Simulation summary

| compound | symmetry | system | method | average volume per atom [Å3/atom] | measured |
|---|---|---|---|---|---|
| Ta<sub>2</sub>Mo<sub>3</sub> | R-3m | - | r2SCAN | 16 | - |
| Ruddlesden-Popper distrontium titanate | I4/mmm | - | WC | 13 | volume 13.58 Å³/atom (diffraction) |
| Ce<sub>2</sub>Ir<sub>3</sub>Si<sub>5</sub> | Ibam | - | r2SCAN | 17 | - |
| SnPb<sub>3</sub>O<sub>8</sub> | Immm | - | PBEsol | 14 | - |
| LiPt2 | Fd-3m | - | LDA | 16 | volume 18.29 Å³/atom (diffraction) |
| face-centered cubic titanium | - | - | PBE | 17 | Ti (P63/mmc): volume 17.64 Å³/atom (diffraction) |
| CsSn2Cl5 | I4/mcm | - | r²SCAN+rVV10 | 30 | volume 30.91 Å³/atom (diffraction) |
| CsPb<sub>3</sub> | P6<sub>3</sub>/mmc | - | PBEsol | 39 | - |
| InGaN<sub>2</sub> | R3m | +0.5% uniaxial strain along [0001] | PBE+D3 | 14 | - |
| Cs<sub>2</sub>NbO<sub>3</sub>F | Cm | - | r²SCAN+rVV10 | 18 | - |
| CrTiF5 | C2/c | - | r²SCAN+U+rVV10 | 13 | - |
| Co<sub>4</sub>InGe<sub>3</sub> | R3 | - | MACE-MPA-0 (machine-learned potential) | 13 | - |
| K<sub>2</sub>Cd(N<sub>3</sub>)<sub>4</sub> | C222 | - | r2SCAN | 18 | - |
| Co3ZnH | P3m1 | - | PBEsol | 9 | - |
| Li<sub>2</sub>CuP | P6<sub>3</sub>/mmc | - | PBEsol | 13 | volume 13.67 Å³/atom (150 K, diffraction) |
| Rb<sub>3</sub>Hg<sub>4</sub>Ge<sub>3</sub>F<sub>19</sub> | C2/m | - | HSE06 | 20 | - |
| Cs<sub>2</sub>KBi | F-43m | - | r2SCAN | 47 | - |
| TiCd | P4/nmm | - | PBEsol | 18 | volume 18.88 Å³/atom (diffraction) |
| zinc blende SiGe | - | -0.8% biaxial strain in the (001) plane | GFN1-xTB (tight binding) | 23 | - |
| CsCrF6 | R3m | - | r²SCAN+U | 23 | - |
| BAlP<sub>2</sub> | P-4m2 | - | LDA | 15 | - |
| B2 LuAu | Pm-3m | - | PET-OMAD-S (machine-learned potential) | 21 | volume 21.35 Å³/atom (diffraction) |
| RbK4BH4 | P-4m2 | - | PBEsol | 37 | - |
| scandium monoboride (ScB) | R-3m | - | LDA | 13 | - |
| ZnNi<sub>3</sub>O<sub>4</sub> | R-3m | - | r2SCAN | 9 | - |
| cubic antiperovskite Ca<sub>3</sub>NSb | - | - | PBEsol | 22 | volume 22.87 Å³/atom (diffraction) |
| NdV<sub>2</sub>O<sub>6</sub>(IO<sub>3</sub>) | Pbcm | - | r2SCAN | 14 | volume 14.00 Å³/atom (100 K, diffraction) |
| LuGeCl<sub>7</sub> | P-3 | - | HSEsol | 35 | - |
| LiPd<sub>2</sub>Al<sub>4</sub> | R-3m | - | r2SCAN | 15 | - |
| In<sub>3</sub>N<sub>2</sub>P | P3m1 | - | PBE | 19 | - |
| BiAlBr4 | P31 | - | r²SCAN+D4 | 35 | - |
| La<sub>2</sub>AcCd | P4/mmm | - | r²SCAN+rVV10 | 34 | - |